{"compound": "Hg2SiTe4", "space_group": "I-42m", "method": "r2SCAN+rVV10", "mean electron mass [electron masses]": 0.14}
{"compound": "norsethite barium magnesium carbonate", "space_group": "R-3m", "system": "negative charge carriers (e⁻)", "method": "HSE06+SOC", "highest power factor over relaxation time (300 K) [×10¹⁰ W/(m K² s)]": 6.7, "highest power factor over relaxation time (600 K) [×10¹⁰ W/(m K² s)]": 20, "highest power factor over relaxation time (900 K) [×10¹⁰ W/(m K² s)]": 37}
{"compound": "YMn4Si2", "space_group": "Cmmm", "method": "SevenNet-l3i5 (machine-learned potential)", "energy of formation [eV per atom]": -0.46}
{"compound": "2H-MoS2", "space_group": "P63/mmc", "system": "O on S's site next to W on Mo's site", "method": "HSE06", "binding energy (positive if they attract) (Fermi level at the valence band's top) [eV]": 0.07, "binding energy (positive if they attract) (Fermi level at mid-gap) [eV]": 0.07, "binding energy (positive if they attract) (Fermi level at the conduction band's bottom) [eV]": 0.07, "binding energy (positive if they attract) (between neutral defects) [eV]": 0.07}
{"compound": "film of Nb2AlC on SiGe(001)", "method": "r²SCAN", "interface energy [J/m²]": 0.66}
{"compound": "rhombohedral BaTiO3", "space_group": "R3m", "system": "+1.6% biaxial strain in the (0001) plane", "method": "r²SCAN", "lattice constant a [Å]": 5.771, "lattice constant c [Å]": 6.967, "density [g/cm³]": 5.781, "mean distance to the nearest neighbour [Å]": 2.049, "shortest distance from Ba to its first shell of neighbours [Å]": 2.781, "longest distance from Ba to its first shell of neighbours [Å]": 2.940, "measured": "unstrained BaTiO3 (P4mm): density = 6.017 g/cm³; unstrained BaTiO3 (R3m): a = 5.655, c = 6.955 Å (diffraction)"}
{"compound": "(011)-oriented ZnFeSnO4 surface", "space_group": "Imma", "system": "outermost layer Sn, subsurface Zn and, on the other side, outermost layer Zn, subsurface 3 O", "method": "r²SCAN", "mean surface energy [J/m²]": 0.54, "mean tensile surface stress averaged over directions [N/m]": -0.5}
{"compound": "Ba2RhAg2", "space_group": "C2/m", "method": "r²SCAN", "shear modulus [GPa]": 11.9, "Young's modulus [GPa]": 31.9, "Poisson ratio": 0.34, "density [g/cm³]": 6.73, "hydrostatic bulk modulus [GPa]": 32.2, "universal anisotropy index": 0.45}
{"compound": "VNi2Sn2", "space_group": "P21/c", "system": "double counting: fixed, bands: pbesol, kelvin: 600", "method": "PBEsol+DMFT at 600 K with a fixed double counting", "magnetic ions' share of the states at the poorer edge of the gap by DMFT, taken as 0 if there is no gap or a wide band sets it [%]": 0.00}
{"compound": "CoPt8Cu2", "space_group": "C2/m", "method": "r²SCAN", "states at the Fermi level [per eV per atom]": 0.81}
{"compound": "Mg2Pt4Al3", "space_group": "Cmce", "method": "r²SCAN", "resistivity times mean free path along worst axis [×10⁻¹⁶ Ω m²]": 21.4}
{"compound": "bismuth oxyselenide", "space_group": "I4/mmm", "system": "uniaxial strain ∥ [100]: -0.5%", "method": "PBEsol", "volume [Å³ per atom]": 18.2, "measured": "unstrained Bi2O2Se (I4/mmm): volume = 18.49 Å³/atom (diffraction)"}